DFT results

Compound & Symmetry & System & Theory & Remark & Result & lab value \\
\hline
Ca$_2$MnIrSi$_2$ & P$\bar{4}$m2 & - & r²SCAN, with faces that a learned potential relaxed and DFT didn't & - & formation energy of a 5 nm nanoparticle from MLIP-relaxed slabs (no DFT relaxation) -0.501 eV per atom & - \\
VNbCS & R3m & - & MACE-MPA-0 (machine-learned potential) & - & single-crystal elastic constant C44 51.78 GPa; VRH Poisson's ratio 0.287; aggregate compressional wave velocity V$_P$ 6.068 km/s; polycrystalline transverse sound velocity 3.315 km/s; Debye temperature (elastic) 470.0 K & - \\
LiGeBO$_4$ & P6$_3$ & - & r²SCAN+rVV10 & - & magnetic moment per atom 0.00 μ_B/atom & - \\
RbGaO$_2$ & Pna2$_1$ & - & DD-r²SCANH with spin-orbit coupling & - & lowest direct band-to-band transition energy minus band gap in DD-r2SCANH 0.00 eV & - \\
NiGe2Se4 & P2/m & - & HSE06 & - & calculated band-gap energy 1.28 eV & - \\
BaSrSiO4 & Cmc21 & - & r2SCAN & - & ρ 4.85 g cm⁻³; cohesive energy of the solid 6.02 eV per atom & - \\
CaPd2Si2 & I4/mmm & - & MACE-MPA-0 (machine-learned potential) & - & cell volume per atom 17.7 A^3/atom & - \\
ScAuGe & P6$_3$mc & - & r2SCAN & - & formation enthalpy -0.80 eV per atom & - \\
KNaCoO$_3$ & P2$_1$ & - & HSE06 & - & formation enthalpy -1.32 eV per atom & - \\
perovskite BaZrS3 & Pnma & - & r2SCAN & - & static dielectric constant 75.2 & static permittivity = 80 (distorted perovskite (GdFeO3 type), single crystal, impedance spectroscopy) \\
Zn$_2$AlSbN$_4$ & Pmn2$_1$ & - & r2SCAN & - & cell volume per atom 12.2 A^3/atom & - \\
FeSeBr$_7$ & Pc & - & r²SCAN+rVV10 & - & cell volume per atom 33.3 A^3/atom & volume = 34.04 Å³/atom (diffraction) \\
La$_4$Pb$_3$ & I$\bar{4}$3d & - & r²SCAN+rVV10 & - & formation enthalpy -0.84 eV per atom & formation enthalpy = -489.1 kJ/mol (300 K, direct isoperibol calorimetry) \\
Cs$_2$Ag$_2$GeS$_4$ & Fddd & - & r²SCAN+rVV10 & - & formation enthalpy -0.72 eV per atom & - \\
BaSr3 & Fm-3m & - & PBEsol & - & ρ 3.135 g cm⁻³; average distance from each atom to its closest neighbor 4.099 angstrom; unit-cell parameter a 9.465 angstrom; mean nearest-neighbour (NN) distance of barium for a coordination number of 8 4.099 angstrom; mean nearest-neighbour (NN) distance of strontium for a coordination number of 8 4.099 angstrom & - \\
wurtzite ZnO & P63mc & +2% uniaxial strain along [0001], other dimensions held & LDA+U & doubtful & axial stress under uniaxial loading (tensile positive) 4.803 GPa & - \\
NaGdTi2O6 & Pmn2_1, orthorhombic & - & r²SCAN+U & - & cell volume per atom 11.1 A^3/atom & - \\
Cu$_2$SnS$_4$ & P$\bar{3}$m1 & - & r2SCAN & - & cell volume per atom 19.4 A^3/atom & - \\
ordered Cs$_{0.5}$K$_{0.5}$MoS$_3$ & P1 & - & r2SCAN & - & magnetic moment per atom 0.00 μ_B/atom & - \\
K2UO3(O2) & Immm & - & r²SCAN+rVV10 & - & magnetic moment per atom 0.00 μ_B/atom & - \\
CoIBr & Cc & - & r²SCAN+U & - & largest altermagnetic band splitting 0.27 eV; avg. altermagnetic splitting ΔE$_{avg}$ 0.059 eV; altermagnetic (AM) stabilisation energy ΔE = min(E$_{non}$-AM) − min(E$_{AM}$) 6.4 meV per magnetic atom & - \\
GeI2 & R-3m & sheet, 3 layers & LDA & - & energy of cleavage 0.14 J m⁻² & - \\
w-BN & - & +1.5% shear, axes [11$\bar{2}$0] and [0001] & HSE06 & - & calculated band-gap energy 6.52 eV & unstrained BN (phase not stated): band gap = 6.4 eV (300 K, indirect) \\
Cs2CaH4 & I4/mmm & - & DD-r²SCANH with spin-orbit coupling & - & lowest direct band-to-band transition energy minus band gap in DD-r2SCANH 0.03 eV & - \\
Rb$_2$TiTeS$_2$ & C2/m & - & HSEsol & - & calculated E$_g$^dir 1.61 eV; ρ 3.54 g cm⁻³; E$_{compound}$ − E$_{competing}$ phases 64 meV atom⁻¹ & - \\
CoNi$_4$Sn & F$\bar{4}$3m & - & r2SCAN & - & formation enthalpy 0.12 eV per atom & - \\
chalcopyrite CuAlSe$_2$ & - & - & HSE06 & - & calculated E$_g$^dir 2.28 eV & band gap = 2.67 eV (chalcopyrite) \\
TlEr$_3$(C$_2$O$_4$)$_2$(HPO$_3$)$_4$·8H$_2$O & P1 & - & r2SCAN & - & formation enthalpy -1.65 eV per atom & - \\
Sr$_3$Be$_4$N$_4$Te & I4/mcm & - & r2SCAN & - & r2SCAN-calculated ε$_{inf}$ 5.36 & - \\
enargite Cu$_3$AsS$_4$ & - & - & r2SCAN & - & ρ 4.52 g cm⁻³; E$_{compound}$ − E$_{competing}$ phases 24 meV atom⁻¹; cohesive energy of the solid 3.58 eV per atom & density = 4.37 g/cm³ (enargite) \\
WB2 & R-3m & - & PET-OMat-S (machine-learned potential) & - & cell volume per atom 9.2 A^3/atom & WB2 (P6/mmm): volume = 8.03 Å³/atom (diffraction) \\
AlIn$_2$P$_2$As & I$\bar{4}$m2 & - & PBE & - & calculated E$_g$ (direct) 0.736 eV & - \\